Computed values

r²SCAN predicts that Bi substituting for In (next to 2 Sb and 4 Se) in In2SbSe (space group P4/mmm) (1 in 16) has a unit-cell parameter a of 4.243 Å, a c-axis lattice parameter of 5.966 Å, a mean distance between the dopant and its 6 nearest neighbours of 3.012 Å and a ΔV_atom/V_atom of 1.250 %.

r²SCAN gives Al6As5Sb (space group P3m1) a unit-cell parameter a of 4.073 Å, a c-axis lattice parameter of 19.98 Å, a density of 3.809 g cm⁻³ and an average distance from each atom to its closest neighbor of 2.472 Å.

HSE06+D3 predicts that C3BrN (space group P21/m) (at 1 GPa) has a unit-cell parameter a of 5.059 Å, a unit cell dimension b of 6.121 Å, a c-axis lattice parameter of 5.965 Å, a density of 2.353 g cm⁻³, an average distance from each atom to its closest neighbor of 1.299 Å and a shortest center-to-vertex distance in the C coordination polyhedron of 1.159 Å.

r²SCAN gives Ir8Ni (space group I4/mmm) (at 10 gigapascals) a unit-cell parameter a of 8.035 Å, a c-axis lattice parameter of 3.791 Å, a density of 21.66 g cm⁻³, an average distance from each atom to its closest neighbor of 2.675 Å, a shortest center-to-vertex distance in the Ni coordination polyhedron of 2.673 Å and a maximum distance from Ni to its first-shell neighbors of 2.680 Å.

r²SCAN predicts that P_{Se} (next to 6 Pb) in Pb3SnS2Se2 (space group Pmm2) (substituted fraction x = 1/8) has a unit-cell parameter a of 4.263 Å, a unit cell dimension b of 6.016 Å, a c-axis lattice parameter of 8.511 Å, a mean distance between the dopant and its 6 nearest neighbours of 2.922 Å and a ΔV_atom/V_atom of -1.781 %.

r²SCAN predicts that As_{Si} in Ca3Pt4Si2 (space group C2/m) (substituted fraction x = 1/6) has a unit-cell parameter a of 10.60 Å, a unit cell dimension b of 4.247 Å, a c-axis lattice parameter of 8.493 Å, a mean distance between the dopant and its 4 nearest neighbours of 2.567 Å and a ΔV_atom/V_atom of 0.702 %.

r2SCAN+D3(BJ) predicts that TiPt2S2Se4 (space group P3m1) ((0001) in-plane biaxial strain of -0.5%) has a unit-cell parameter a of 3.601 Å, a c-axis lattice parameter of 16.55 Å, a density of 7.307 g cm⁻³, an average distance from each atom to its closest neighbor of 2.469 Å, a shortest center-to-vertex distance in the Ti coordination polyhedron of 2.442 Å and a maximum distance from Ti to its first-shell neighbors of 2.586 Å.

r²SCAN gives Pt2CoAl3 (space group P4/mmm) (-1.5% [110] uniaxial strain) a unit-cell parameter a of 2.809 Å, a c-axis lattice parameter of 10.10 Å, a density of 11.05 g cm⁻³, an average distance from each atom to its closest neighbor of 2.553 Å, a shortest center-to-vertex distance in the Co coordination polyhedron of 2.446 Å and a maximum distance from Co to its first-shell neighbors of 2.469 Å.

r²SCAN gives Sr3Ca3As4P2 (space group P-62m) a unit-cell parameter a of 7.981 Å and a c-axis lattice parameter of 6.065 Å.

r²SCAN predicts that TlPbGaF6 (space group P3) has a unit-cell parameter a of 5.713 Å, a c-axis lattice parameter of 4.990 Å, a density of 7.009 g cm⁻³ and an average distance from each atom to its closest neighbor of 2.050 Å.

HSE predicts that potassium tetrachloroplumbate(II) (K2PbCl4) (space group C2/m) has a unit-cell parameter a of 14.51 Å, a unit cell dimension b of 4.186 Å, a c-axis lattice parameter of 8.812 Å, a density of 3.130 g cm⁻³, an average distance from each atom to its closest neighbor of 2.980 Å and a conventional unit cell angle β of 122.1 degrees.

r²SCAN gives ordered BaMgSe0.5S1.5 (space group Pmm2) (+2% [001] uniaxial strain) a unit-cell parameter a of 4.258 Å, a unit cell dimension b of 5.078 Å, a c-axis lattice parameter of 9.825 Å, a density of 3.896 g cm⁻³, an average distance from each atom to its closest neighbor of 2.723 Å and a shortest center-to-vertex distance in the Mg coordination polyhedron of 2.512 Å.

r²SCAN gives SrY3In4 (space group P4/mmm) a unit-cell parameter a of 5.397 Å and a c-axis lattice parameter of 7.658 Å.

r²SCAN gives Hf4ZrSnN8 (space group Amm2) (+1.2% [010] uniaxial strain) a unit-cell parameter a of 10.49 Å, a unit cell dimension b of 3.138 Å, a c-axis lattice parameter of 10.30 Å, a density of 10.15 g cm⁻³, an average distance from each atom to its closest neighbor of 2.154 Å and a shortest center-to-vertex distance in the Sn coordination polyhedron of 2.149 Å.

r²SCAN gives ZrSiC2 (space group P3m1) a unit-cell parameter a of 3.378 Å, a c-axis lattice parameter of 5.410 Å, a density of 4.452 g cm⁻³ and an average distance from each atom to its closest neighbor of 1.954 Å.

rev-vdW-DF2 gives α-cadmium sulphate (space group Pmn2_1) a unit-cell parameter a of 6.579 Å, a unit cell dimension b of 4.728 Å and a c-axis lattice parameter of 4.762 Å. In experiments on it, a = 6.558, b = 4.698, c = 4.719 Å (diffraction, on the paper's own axes).

HSE gives geikielite (magnesium titanate) (-4.5% [0001] uniaxial strain) a unit-cell parameter a of 5.086 Å, a c-axis lattice parameter of 13.24 Å, a density of 4.035 g cm⁻³, an average distance from each atom to its closest neighbor of 1.896 Å, a shortest center-to-vertex distance in the Ti coordination polyhedron of 1.863 Å and a maximum distance from Ti to its first-shell neighbors of 2.067 Å. Experiment gives unstrained MgTiO3 (R-3) a = 5.057, c = 13.903 Å (diffraction). Experiment gives unstrained MgTiO3 (hexagonal, R-3) a density of 3.91 g/cm³.

r²SCAN gives Ca2RuPt3Si4 (space group P-4m2) a unit-cell parameter a of 4.130 Å and a c-axis lattice parameter of 10.02 Å.

r²SCAN predicts that Ta4NiIr7 (space group C2/m) ((001) in-plane biaxial strain of +1%) has a unit-cell parameter a of 7.949 Å, a unit cell dimension b of 7.686 Å, a c-axis lattice parameter of 6.266 Å, a density of 19.46 g cm⁻³, an average distance from each atom to its closest neighbor of 2.699 Å and a shortest center-to-vertex distance in the Ni coordination polyhedron of 2.695 Å.

HSE06+D3 gives C8H6Br4 (space group P-1) (at 2 GPa) a unit-cell parameter a of 4.155 Å, a unit cell dimension b of 7.145 Å, a c-axis lattice parameter of 8.442 Å, a density of 2.934 g cm⁻³, an average distance from each atom to its closest neighbor of 1.336 Å and a shortest center-to-vertex distance in the C coordination polyhedron of 1.081 Å. Experiment gives C8H6Br4 (P-1) a = 4.354, b = 7.367, c = 8.714 Å (single crystal, 100 K, single-crystal X-ray diffraction, on the paper's own axes).

r²SCAN gives PdO2F (space group C222_1) ((010) in-plane biaxial strain of +1.5%) a unit-cell parameter a of 5.723 Å, a unit cell dimension b of 6.403 Å, a c-axis lattice parameter of 5.141 Å, a density of 5.551 g cm⁻³, an average distance from each atom to its closest neighbor of 1.673 Å and a shortest center-to-vertex distance in the O coordination polyhedron of 1.314 Å.

GGA-PBEsol predicts that Sb_{Se} (site 2 of 2) in a sheet of VTeSe4 (substituted fraction x = 1/24) (remark: doubtful) has a unit-cell parameter a of 5.868 Å, a unit cell dimension b of 16.71 Å, a vertical distance between the top and bottom atoms of 4.237 Å and a mean distance between the dopant and its 3 nearest neighbours of 2.831 Å.

r²SCAN predicts that Ti2Au2NiCuZn2 (space group P-4m2) (remark: doubtful: the k-mesh, or the interpolation on it, may be too coarse) has a unit-cell parameter a of 4.317 Å and a c-axis lattice parameter of 6.241 Å.

r2SCAN+D3(BJ) predicts that Te_{Se} (site 4 of 4) in ordered In0.25Ga0.75Se (space group P6_3mc) (substituted fraction x = 1/24) has a unit-cell parameter a of 3.828 Å, a c-axis lattice parameter of 32.77 Å, a mean distance between the dopant and its 3 nearest neighbours of 2.642 Å and a ΔV_atom/V_atom of 1.020 %.

r²SCAN gives MgTiCu4 (space group F-43m) a unit-cell parameter a of 6.875 Å.

HSE06+D3 gives sulfur (S) (space group Cmme) (at 2 gigapascals) a unit-cell parameter a of 3.792 Å, a unit cell dimension b of 9.437 Å, a c-axis lattice parameter of 4.962 Å, a density of 2.399 g cm⁻³, an average distance from each atom to its closest neighbor of 1.857 Å and a shortest center-to-vertex distance in the S coordination polyhedron of 1.857 Å. In the lab, S (octahedral (orthorhombic), Fddd) at ambient pressure shows a density of 2.07 g/cm³ (273 K).

rev-vdW-DF2 predicts that a sheet of ordered GeSe0.5Te0.5 (bilayer, 0° twist, Se atop Ge) has a unit-cell parameter a of 3.921 Å, an average distance from each atom to its closest neighbor of 2.684 Å, a vertical distance between the top and bottom atoms of 14.24 Å and a center-to-center interlayer distance of 8.913 Å.

r²SCAN predicts that Y3Ta6ON11 (space group Cm) (middle pair) has a unit-cell parameter a of 10.15 Å, a unit cell dimension b of 9.380 Å, a c-axis lattice parameter of 10.32 Å and a shortest O···O pair distance d_min of 4.109 Å.

r²SCAN predicts that PtCoO2 (space group R-3m) has a unit-cell parameter a of 2.824 Å, a c-axis lattice parameter of 17.84 Å, a density of 11.56 g cm⁻³ and an average distance from each atom to its closest neighbor of 1.924 Å. As measured, PtCoO2 (R-3m) has a = 2.823, c = 17.808 Å (delafossite, hexagonal setting, powder XRD).

r²SCAN predicts that barium magnesium tungstate (Ba2MgWO6) (space group I4/mmm) has a unit-cell parameter a of 5.738 Å, a c-axis lattice parameter of 8.114 Å, a density of 7.196 g cm⁻³ and an average distance from each atom to its closest neighbor of 2.142 Å.

GGA-PBEsol gives NiGe4 (space group P4/nbm) a unit-cell parameter a of 5.608 Å, a c-axis lattice parameter of 5.208 Å, a density of 7.082 g cm⁻³, an average distance from each atom to its closest neighbor of 2.460 Å and a separation of the closest pair of atoms of 2.460 Å.

r²SCAN predicts that Sc2Cu2Al2InSn (space group Cmmm) ((100) in-plane biaxial strain of +0.75%) has a unit-cell parameter a of 8.184 Å, a unit cell dimension b of 8.383 Å, a c-axis lattice parameter of 4.183 Å, a density of 5.839 g cm⁻³, an average distance from each atom to its closest neighbor of 2.898 Å and a shortest center-to-vertex distance in the Sc coordination polyhedron of 2.926 Å.